First-principles data

Formula & Symmetry & Case & Functional & Result & measured \\
\hline
V2O3F4 & Cc & - & r²SCAN+U & mass density 2.77 g cm⁻³; energy relative to competing phases 29 meV/atom & - \\
monoclinic MgSr3Ge2O8 & No. 14 & - & r2SCAN & magnetization M 0.0 Bohr magnetons per atom & - \\
B2 ZnY & No. 221 & - & MACE-MPA-0 (machine-learned potential) & volume per atom 23 Å³/atom & volume = 22.56 Å³/atom (diffraction) \\
orthorhombic Ag2NaSI & No. 42 & - & HSE06 & computed direct band gap 1.84 eV & - \\
hexagonal VB2 & - & - & PBE & density of states within about 0.2 eV of the Fermi energy 0.417 states/eV per atom; avg. Fermi velocity v_F 4.786 10⁵ m/s & - \\
monoclinic Ga2S3 & No. 14 & - & r²SCAN+D4 & mass density 3.42 g cm⁻³; energy relative to competing phases 50 meV/atom & Ga2S3 (α, monoclinic, Cc): density = 3.74 g/cm³ \\
monoclinic Sn2AgNa3O6 & No. 12 & - & r2SCAN & coherence fraction κ_C/(κ_P + κ_C) at room temperature from r2SCAN BTE calculations 14 %; κ_L anisotropy (max/min) at room temperature from the r²SCAN phonon BTE 1.93; κ_lat along the lowest-conductivity axis (T = 300 K, BTE, r²SCAN) 1.77 W/mK; mean relative phonon linewidth at room temperature (r2SCAN) 3.8 %; r2SCAN Boltzmann-transport lattice thermal conductivity κ_l along the best-conducting direction at room temperature 3.41 W/mK; phonon mean free path at 50% cumulative lattice thermal conductivity at room temperature (BTE, r2SCAN) 12.5 nm & - \\
Janus SnSSe & P3m1 & sheet, 2 layers & r²SCAN+D3(BJ) & cleaving energy 0.3 J m⁻² & - \\